Q: What does HSE06 give for NiMnF6 in R-3 (temperature: 300) (remark: without scattering by spins)?
A: The largest principal value of the lattice thermal conductivity tensor at 300 K (HSE06, phonon BTE) is 7.16 W/mK, the mean lattice contribution to the thermal conductivity at 300 K with all elements monoisotopic (Boltzmann equation, HSE06) is 5.76 W/mK, the aa component of the lattice thermal conductivity tensor at 300 K (phonon Boltzmann equation, DFT-HSE06) is 5.05 W/mK, the κL along b at 300 K (BTE, HSE06) is 5.05 W/mK and the c-axis lattice thermal conductivity at 300 K from the Boltzmann transport equation with HSE06 is 7.16 W/mK.

Q: What does r2SCAN give for MnNiAl2 intermetallic in P4/mmm?
A: The saturation magnetization is 0.68 T and the spin polarization ratio at the Fermi level is -12 %.
Experiment gives Ni0.5Mn0.5Al (alloy, Pm-3m) a saturation moment per atom of 0.385 μB (4 K, vibrating sample magnetometry).

Task: estimate the r2SCAN result for the yttrium indium germanide Y4InGe3 in Pmm2.
Answer: CIELAB lightness L* 71, CIELAB a* 0.00, b* value -2 and CIELAB chroma 2

Q: What does r2SCAN+rVV10 give for C12H16N2O12 in P-1?
A: The compression modulus is 22 GPa.

Task: estimate the HSE06 + spin-orbit coupling result for the barium titanium selenide BaTiSe3 in P6_3/mmc.
Answer: undoped thermopower S at 300 K with relaxation time inversely proportional to the DOS -4 μV K⁻¹, undoped thermopower S at 600 K with relaxation time inversely proportional to the DOS -24 μV K⁻¹ and undoped thermopower S at 900 K with relaxation time inversely proportional to the DOS -46 μV K⁻¹

Task: estimate the HSE06 result for Zr2MoCu intermetallic in Fm-3m.
Answer: average DOS within approximately ±0.4 eV of the Fermi level 0.575 states/eV per atom

Q: What does PBEsol give for spinel MgIn2O4 in Fd-3m?
A: The min. optical phonon freq. at Γ (imag. as negative) is 82.52 1/cm, the κl,avg (300 K) is 22.48 W/mK and the Tr(κL)/3 at 300 K with zero isotopic mass variance is 22.56 W/mK.

Task: estimate the r2SCAN result for the (0 1 0) facet of cesium lithium lead selenide CsLiPbSe2 in C2/m (thickness t = 9.0 Å).
Answer: surface IP 3.72 eV

Q: What does HSE06 give for BiNbO4 in Pnna?
A: The electronic dielectric constant is 5.18, the RI is 2.28, the birefringence Δn is 0.068, the sub-bandgap reflectance is 0.152 and the optical polarizability is 11.7 Å³ per formula unit.

Task: estimate the HSE06 result for RbNaMgP2O7 in Cmc2_1.
Answer: electronic dielectric constant 2.14, RI 1.46, birefringence Δn 0.018, sub-bandgap reflectance 0.035 and optical polarizability 12.2 Å³ per formula unit

Task: estimate the HISS result for Ge substituting for C (next to 4 Si) in HfWSi2C4 in P3m1 (1 in 16).
Answer: average DOS within approximately ±0.4 eV of the Fermi level 0.262 states/eV per atom

Q: What does r2SCAN give for the cobalt silicide Co4Si3 in R3c?
A: The density is 6.95 g/cm³, the energy relative to competing phases is 178 meV per atom, the crystal binding energy relative to isolated atoms is 4.93 eV atom⁻¹ and the density of states at the Fermi level is 0.46 per eV per atom.

Q: What does SCAN give for monticellite (CaMgSiO4)?
A: The cell length a is 11.052 angstrom, the cell length b is 6.345 angstrom and the lattice parameter c is 4.801 angstrom.
Experiment gives it a = 11.11, b = 6.389, c = 4.828 Å (diffraction, on the paper's own axes).

Task: estimate the r2SCAN result for Pd2InSi in Pmmn.
Answer: modulus of elasticity in shear 37.7 GPa, elastic modulus 102 GPa, Poisson ratio 0.36, density 8.46 g/cm³, modulus of hydrostatic compression 118 GPa and universal anisotropy index A^U 1.9

Q: What does dielectric-dependent PBE0 give for an a-Nb0.6La0.4O2.1/GaN stack (remark: a learned potential made the glass)?
A: The calculated Eg of the dielectric is 5.186 eV.

Q: What does r2SCAN give for LaRhBi intermetallic in P-62m?
A: The C11 is 129 GPa, the C12 is 77.5 GPa, the C13 is 69.6 GPa, the C33 is 135 GPa and the C44 is 40.7 GPa.